First-principles data

- Dy3Ni6Ga2 in Im-3m: r2SCAN electronic DOS at the Fermi energy 0.65 per eV per atom
- gamma-GaSe, $\mathrm{I_{Se}}$ center, on the 3a site, fractional coordinates 0, 0, 0.29: r2SCAN+rVV10 with HSE06 band edges zero-phonon energy for hole capture at a centre of charge 0 1.27 eV, relaxation energy E$_{rel}$ (hole capture, initial charge 0) 0.74 eV, mean phonon energy E$_{ph}$ for capture of a hole by the 0 charge state 16 meV, lower bound on the Huang–Rhys factor S for hole capture in charge state 0 47.3, classical NMP hole-capture barrier (initial charge state 0) 0.10 eV, emission peak energy for radiative hole capture in charge state 0 0.54 eV
- orthorhombic ZnAlON in Pmc2$_1$, conduction-band electrons: r2SCAN + spin-orbit coupling Seebeck coefficient at 900 K and a carrier concentration of 1e+18 cm⁻³ -474 uV/K, Seebeck coefficient at 900 K and a carrier concentration of 1e+19 cm⁻³ -280 uV/K, Seebeck coefficient at 900 K and a carrier concentration of 1e+20 cm⁻³ -112 uV/K
- monoclinic Ti$_4$Co$_2$In$_5$ in P2/m: r2SCAN C$_{44}$ 69.9 GPa, C$_{55}$ 54.7 GPa, C$_{66}$ 70.6 GPa, C$_{15}$ -14.7 GPa, C$_{25}$ 8.2 GPa, C$_{35}$ 6.9 GPa
- B13C2 in R-3m: r2SCAN linear thermal expansion coefficient α$_a$ at 300 K 1.2 ppm/K, coefficient of linear thermal expansion (CLTE) parallel to b at 300 K 1.2 ppm/K, linear thermal expansion coefficient along the c axis at 300 K 4.4 ppm/K; vs observed: linear thermal expansion coefficient 4.76 10⁻⁶/K (in the basal plane, 293 to 708 K, X-ray diffraction), linear thermal expansion coefficient 4.4 10⁻⁶/K (along c, 293 to 708 K, X-ray diffraction)
- trigonal TaCo$_3$Ga$_2$ in P-3m1: G0W0@r2SCAN G0W0 quasiparticle lifetime of electrons 2 eV above the Fermi level 10.5 fs, inelastic mean free path of electrons at 2 eV from one-shot GW 2.8 nm, inelastic mean free path of electrons at 5 eV from one-shot GW 1.4 nm, τ$_h$ at 2 eV (G₀W₀) 6.2 fs, hole IMFP at 2 eV (G0W0) 1.0 nm
- HfZr5C5 in C2/m: r2SCAN ΔE$_f$ -0.9 eV atom⁻¹
- triclinic C$_{16}$H$_{16}$O$_2$S in P-1: r2SCAN+rVV10 Pugh's ratio B/G 1.98, longitudinal sound velocity 4.02 km/s, speed of sound (transverse waves) 2.21 km/s, average elastic wave velocity v$_m$ 2.46 km/s, Debye characteristic temperature 350 K, glass limit of κ$_{lat}$ 1.1 W m⁻¹ K⁻¹
- A15 Nb$_3$Sn in Pm-3n: r2SCAN imaginary dielectric function ε$_2$ (interband only) at 0.5 eV 75, imaginary dielectric function ε$_2$ (interband only) at 0.75 eV 47, imaginary dielectric function ε$_2$ (interband only) at 1 eV 33, imaginary dielectric function ε$_2$ (interband only) at 1.25 eV 36, imaginary dielectric function ε$_2$ (interband only) at 1.5 eV 35, imaginary dielectric function ε$_2$ (interband only) at 2 eV 26
- Cd5SeS4 in R3m, S on Se's site, in the growth that favours it most: r2SCAN+rVV10 with HSE06 band edges defect formation enthalpy with the Fermi energy at midgap -0.08 eV
- orthorhombic Zn$_3$STe$_2$ in C222, $\mathrm{Zn_{i}}^{×}$ center, 24-atom supercell, referenced to the pure elements: HSE06 ΔE$_f$ 1.9 eV
- MgZnScAlS5 in P3m1, (11-20) surface: r2SCAN+rVV10 surface energy γ 0.8 J/m^2
- monoclinic SrVN$_2$ in P2$_1$/c: r2SCAN shifted to the HSE06 gap calculated offset of the absorption onset above the band gap 0.02 eV, energy at which direct absorption first reaches 10 per micrometre 1.66 eV, ideal solar cell efficiency for a 0.5 μm thick absorber with direct absorption only 31.4 %
- orthorhombic Hf$_2$O in Pnnm: HSE12s mean atomic volume 15 Å3/atom
- YAl2 in Fd-3m: LDA elastic stiffness c33 190 GPa, elastic stiffness c44 61.8 GPa, elastic stiffness c66 61.8 GPa
- monoclinic PbSnH$_2$Cl$_8$ in C2/m: r2SCAN+rVV10 electron occupation of the 1s subshell per hydrogen atom 0.5, VBM-referenced center of mass of the occupied H 1s partial DOS -5.41 eV, electron occupation of the 3p subshell per chlorine atom 5.4, VBM-referenced center of mass of the occupied Cl 3p partial DOS -1.78 eV
- orthorhombic LiMnHfS$_4$ in Imma: r2SCAN ΔE$_f$ -1.4 eV atom⁻¹
- RuAsP in Pmn21, electrons: HSE06 + spin-orbit coupling Seebeck coefficient at 900 K and a carrier concentration of 1e+18 cm⁻³ -510 uV/K, Seebeck coefficient at 900 K and a carrier concentration of 1e+19 cm⁻³ -458 uV/K, Seebeck coefficient at 900 K and a carrier concentration of 1e+20 cm⁻³ -267 uV/K, Seebeck coefficient at 900 K and a carrier concentration of 1e+21 cm⁻³ -112 uV/K
- monoclinic RhTeBr in C2/m, atomically thin sheet, 3-layer: r2SCAN+D3(BJ) cleaving energy 0.4 J/m^2
- orthorhombic Mg$_2$TiRh$_3$ in Cmmm: r2SCAN unscreened Drude plasma frequency ħω_p 4.47 eV, minimum Drude plasma frequency over polarization directions 4.38 eV, lowest plasmon energy 14.44 eV, absorptance averaged over the solar spectrum in the opaque limit 42 %, visible transmittance T$_{vis}$ at a film thickness of 10 nm 26 %, hyperbolic window width 0.00 eV
- orthorhombic KGd$_3$O$_2$NBr$_3$ in Fmmm: PBEsol, at the ground state's structure Ce(III) 5d level depth below E$_C$ (est.) -0.21 eV
- monoclinic CaPtAl$_{11}$ in C2/m: r2SCAN hyperbolic window width 0.00 eV, average interband dielectric loss factor ε″ over the 800–2500 nm band 82
- rhombohedral Ba$_2$PCl in R-3m: r2SCAN+rVV10 and r2SCAN α$_e$ 1.95, polaron binding energy for electrons 56 meV, electron-polaron mass m$_{pol}$ 0.71 m_0, dimensionless Fröhlich hole–phonon coupling constant 4.35, hole polaron binding energy 128 meV, ⟨ħω_LO⟩ 28 meV
- CuAu-ordered Ga$_2$AsP: r2SCAN C$_{11}$ 159 GPa, C$_{12}$ 25.4 GPa, C$_{13}$ 55.1 GPa, C$_{33}$ 130 GPa, C$_{44}$ 66.3 GPa, C$_{66}$ 37.1 GPa
- orthorhombic V$_{12}$IrPt$_3$ in Pmmm: r2SCAN electronic DOS at the Fermi energy 1.06 per eV per atom
- orthorhombic Si$_2$Se in Cmcm, at p = 2 GPa: vdW-DF-C09 mean atomic volume 22 Å3/atom
- Pt_Ti at the TiSi(101)/Si(001) interface, 1.69 × 10¹⁴ atoms per square centimeter: r2SCAN (remark: another sort of site lies lower; a lone dopant may differ; an idealized interface; this method failed its lab check) energy difference ΔE for Si-site substitution in bulk-like Si, measured from the main interface site 0.51 eV, total energy with the impurity replacing Si in the first atomic layer of Si minus that with it at the main interface site -1.60 eV, energy on the Ti site in the first atomic layer of TiSi relative to the main interface site 0.14 eV, substitutional impurity energy on the titanium site in the second atomic plane of TiSi, referenced to the principal interface site 0.00 eV, E$_{rel}$ (replacing Ti, TiSi atomic layer 3, ref. main interface site) 0.12 eV, energy at the Ti site in bulk TiSi relative to the main interface site 0.12 eV
- orthorhombic CuMgAuO$_4$ in Imma: r2SCAN CBM effective mass 1.50 m_0
- In2S3 in R-3c: r2SCAN + spin-orbit coupling (remark: The undoped crystal's own electrons and holes change the coefficient by 10 μV/K or more up to 10¹⁸ per cm³ at 900 K, and the second set's often at heavier doping and lower temperature too. Those values hang on the gap, and on giving electrons and holes the same relaxation time. r2SCAN usually makes a gap too narrow. HSE06 gives these bands a gap of 1.40 eV) S$_{undoped}$(600 K) -659 uV/K, S$_{undoped}$(900 K) -438 uV/K
- FeNi (001) (P4/mmm)/BaTiO$_3$ (100) (P4mm): r2SCAN+rVV10 minimum interfacial distance 1.95 Å, potential step due to the interface dipole 0.05 eV
- SmAsO4 in I41/a, at 600 K: r2SCAN 3rd-order/2nd-order force ratio in percent for thermal displacements with classical statistics 20, 100 × τ$_{4ph}$⁻¹/τ$_{total}$⁻¹ for heat-carrying modes 6, percent of lattice heat conduction due to interband phonon tunneling 8
- LaRu2In2C in P4/mmm: PBEsol elastic stiffness c33 176.5 GPa, elastic stiffness c44 82.03 GPa, VRH Poisson's ratio 0.252, longitudinal sound velocity v$_l$ (polycrystalline) 5.329 km/s, S-wave velocity of the polycrystalline material 3.071 km/s, θ$_D$ from the mean sound velocity 388.1 K